PBEsol run on rock-salt PbSe (remark: without LO-TO splitting) finished: top zone-centre optical mode = 50 1/cm; vs lab value: zone-centre TO phonon = 44 cm⁻¹ (NaCl type, 77 K)
PBEsol run on delafossite ScCuO2 (R-3m), (10-10) plane strained biaxially by +3%, remaining dimensions unchanged finished: strain energy per atom = 26.10 meV atom⁻¹, average of the two in-plane principal stresses (tension taken as positive) = 10.66 GPa
r2SCAN+rVV10 run on RhSb (P63/mmc) finished: atomic volume = 19.0 Å^3/atom; vs lab value: RhSb (Pnma): volume = 18.26 Å³/atom (diffraction)
LDA run on WMoSi4 (C2/m) finished: a-axis lattice constant = 8.399 Å, cell length b = 3.179 Å, unit cell dimension c = 6.358 Å, mass density = 8.286 g cm⁻³, mean nearest-neighbour (NN) spacing = 2.575 Å, angle between the a and c axes of the conventional cell = 112.2 °
r²SCAN run on HgSi6O12 (R-3) finished: E_f = -2.83 eV atom⁻¹
PBEsol run on TiFeO3 (R3c), +2.25% biaxial strain in the (0001) plane finished: atomic volume = 10.3 Å^3/atom; vs lab value: unstrained TiFeO3 (R-3): volume = 10.53 Å³/atom (diffraction)
r²SCAN run on TiCo2Zn (Fm-3m) finished: site magnetic moment (max.) = 1.15 μ_B, saturation magnetisation μ_0M_s = 0.00 T, absolute spin polarisation at the Fermi level = 0.0 %, ferromagnetic stabilization energy relative to the lowest competing magnetic order = -40 meV per magnetic atom
r2SCANh run on FeO (R-3m) finished: site magnetic moment (max.) = 3.49 μ_B, saturation magnetisation μ_0M_s = 0.00 T, ferromagnetic stabilization energy relative to the lowest competing magnetic order = -13 meV per magnetic atom; vs lab value: FeO (Fm-3m): ordered moment = 4.03 μB (for Fe, for the composition Fe₀.₉₉O, at 8 K, by neutron diffraction, on a powder)